Computed values

Crystal; Symmetry; System; expt.; Functional; Remark; Result
SrCuTeF; P4/nmm; -; -; the Wannier-Mott model (on r²SCAN's masses and permittivity); -; "radius of the exciton by the Wannier-Mott model 13.8 Å; binding energy of the exciton by the Wannier-Mott model 0.088 eV"
Mn₃SeS₂; Imm2; -; -; HSE06+D3; -; "computed least direct gap 3.40 eV; density 3.85 g/cm³"
YCd₂SbO₆; R3; -; -; r2SCAN; -; "density 6.70 g/cm³; energy above competing phases 6 meV/atom; cohesive energy 4.67 eV/atom"
trisodium bismuthide (Na₃Bi); Fm3̄m; -; Na3Bi (6-layer polytype, P63/mmc): band gap = 0.07 eV (film, 4 layers, 4.5 K, scanning tunnelling spectroscopy); HSE06; -; computed least direct gap 0.12 eV
B2 YRh; Pm-3m; -; -; r2SCAN; -; resistivity at 300 K 5.9 μΩ cm
omeiite (OsAs₂); Pnnm; -; -; PBEsol; without LO-TO splitting; highest zone-center phonon frequency 324 cm⁻¹
ordered Zr₀.₅Ti₀.₅Be₂; F4̄3m; -; -; r2SCAN; -; "density 3.96 g/cm³; energy above competing phases 54 meV/atom; cohesive energy 4.44 eV/atom; states at Fermi level 0.38 per eV per atom"
3C-SiC; F-43m; +3% biaxial strain in the (110) plane; unstrained SiC (cubic, F-43m): smallest direct gap = 6.0 eV (300 K); PBEsol; -; computed smallest direct gap 3.982 eV
Al2PAs; P-4m2; +2% biaxial strain in the (001) plane, other dimensions held; -; GFN1-xTB (tight binding); -; "energy relative to the unstrained cell 7.781 meV/atom; mean in-plane stress, positive in tension 2.758 GPa"
CaCu₅; P6/mmm; on the lattice of YCu5; -; PBEsol; -; resistivity at 300 K 5.4 μΩ cm
ErSeI; Pmmn; -; -; r²SCAN+rVV10; -; volume 34.1 Å³ per atom
AgMnO₂; C2/m; start: r²SCAN; band gap = 1.43 eV (powder, indirect optical transition); G0W0 from r²SCAN; -; "band gap by G0W0 from r2SCAN 1.72 eV; least direct gap within one spin by G0W0 from r2SCAN 1.86 eV; splitting of the conduction edge between the spins by G0W0 from r2SCAN 0.00 eV; splitting of the valence edge between the spins by G0W0 from r2SCAN 0.00 eV"
MgV₈O₉; Pmmn; -; -; r2SCAN; -; volume 9.7 Å³ per atom
rubidium aluminate (RbAlO₂); I4̄2d; -; -; r²SCAN+rVV10; -; net magnetic moment 0.00 μB per atom
LaAc₃Ni₂Pd₂; Pmm2; -; -; PBEsol with the coupling to phonons; -; Sommerfeld coefficient γ 20.54 mJ/(mol K²)
Ba₃Mg₂Sb₂Te₂; R3̄m; -; -; r²SCAN+rVV10; -; formation energy -1.47 eV per atom